DFT results

With DD-RSH-CAM, we obtain for Li on Ga's site in wurtzite GaN in P63mc a luminescence band width at 300 K for capture of an electron by the defect with charge -1 of 0.55 eV.
Calculations on Li2CdSnBr6 in R3 with PET-MAD-S 1.6 (machine-learned potential) yield a lowest zone-centre optic mode frequency (negative when imaginary) of 50.85 cm^-1.
With DFT (r2SCAN), we obtain for Rh2TiIn in I4/mmm a ħω_p of 4.29 eV, a Fermi velocity vF (rms) of 5.88 ×10⁵ m/s, a ρ·λ of 15.9 ×10⁻¹⁶ Ω m², a smallest principal plasma frequency of 1.58 eV, a max. plasma freq. of 7.08 eV and a resistivity × MFP along the best axis of 5.95 ×10⁻¹⁶ Ω m².
Calculations on TiAuAl in F-43m (for T = 600 K) with DFT (r2SCAN) yield a heat-carrier mean free path (median) of 65 nm, a median vg (heat carriers) of 2.5 km s⁻¹ and a τ_median of heat-conducting phonons of 25 ps.
With DFT (PBEsol), we obtain for BaAg2AlSe4 in I222 a formation energy per atom of -0.8 eV per atom.
With r2SCAN+rVV10, we obtain for Bi2Se3 in P-3m1 an energy of exfoliation of 17.0 meV/Å², an energy cost per atom of exfoliating a layer of 50 meV/atom and an exfoliation energy for a more favorable stacking order of 18.5 meV/Å².
Calculations on Cs4Ag3SrF12 in Im-3m with hybrid DFT (HSE06) yield a max. abs. magnetic moment per Ag atom (within atomic spheres) of 0.62 μB and a max. abs. magnetic moment per F atom (within atomic spheres) of 0.10 μB.
With r2SCAN+rVV10, we obtain for body-centered tetragonal In(110) on trigonal CdAs2O6(10-12) (remark: this method failed a lab check: work of separation) an ideal work of separation of 1.43 J m-2.
With r2SCAN+rVV10, we obtain for K3PrTb2Se6 in C2/m a formation energy per atom of -2.0 eV per atom.
Calculations on K2YBiTe4 in P2/m with r2SCAN+rVV10 yield an electron effective mass m* of 0.29 m0.
With DFT (r2SCAN), we obtain for PdF2 in P21/c an energy above the convex hull of 113 meV/atom, a cohesive energy (E_coh) of 3.25 eV per atom and a volumetric mass density of 5.28 g/cm³. When PdF2 (phase not stated) is measured, the cohesive energy is 3.46 eV per atom (heats of formation). When PdF2 (tetragonal, P42/mnm) is measured, the density is 5.8 g/cm³.
With r2SCAN with HSE06 band edges, we obtain for a S self-interstitial in Sc2SeS2 in Immm an ε(0/1−) − Ev of 1.96 eV and an Ec − ε(0/1−) of 0.17 eV.
Calculations on La3Mg4Cu4 in Immm with DFT (r2SCAN) yield a Mg–Cu nearest-neighbor distance of 2.68 Å and a La–Cu nearest-neighbor distance of 3.05 Å.
Calculations on CaCr2(P2O7)2 in P1 with r2SCAN+U yield a P–O nearest-neighbor distance of 1.47 Å, a Cr–O nearest-neighbor distance of 1.95 Å and a Ca–O nearest-neighbor distance of 2.18 Å.
Calculations on CsAc2F7 in Cmmm with DFT (r2SCAN) yield a mean atoms-in-molecules (AIM) basin volume for Cs of 39.3 Å³, a mean atoms-in-molecules (AIM) basin volume for Ac of 22.1 Å³ and a mean atoms-in-molecules (AIM) basin volume for F of 18.7 Å³.
Calculations on Lu2OF4 in Pmc21 (site: Lu1) with an estimate of Ce³⁺'s light (PBEsol ΔSCF and a learned potential's force constants, scaled to measurement) yield an est. Ce(III) 5d-to-4f transition energy in emission of 3.82 eV.